Within HSE06, Ca6GeO8 (Fm-3m) is found to have a calculated lowest direct bandgap of 4.38 eV and a calculated fundamental gap including spin–orbit effects of 4.36 eV.

RuAlO3 (R32) was studied in r2SCAN, where its calculated lowest direct bandgap equals 0.64 eV.

Within HSE06, NiCu2Tl2F6 (C2/m) is found to have a calculated lowest direct bandgap of 3.15 eV and a calculated fundamental gap including spin–orbit effects of 2.94 eV.

Within r2SCAN, CeAgKF6 (P-3) is found to have a calculated lowest direct bandgap of 0.91 eV.

α-V2Zn3O8 was studied in GW (G0W0 from r²SCAN), where its calculated lowest direct bandgap equals 4.77 eV, its QP weight at the VBM equals 0.75, its QP renormalization factor Z_CBM equals 0.73, its calculated fundamental gap including spin–orbit effects equals 4.70 eV and its calculated direct gap E_g,dir with spin-orbit coupling included equals 4.77 eV. Measurements on it find a band gap of 2.96 eV (powder, UV-vis absorption edge with integrating sphere).

BiBa3LiTe2 (Cmce) was studied in HSE06, where its calculated lowest direct bandgap equals 0.82 eV and its calculated fundamental gap including spin–orbit effects equals 0.32 eV.

Within HSE06, UCsO3 (Pm-3m) is found to have a calculated lowest direct bandgap of 3.72 eV.

CON6 (Pnma) was studied in HSE06, where its calculated lowest direct bandgap equals 4.94 eV.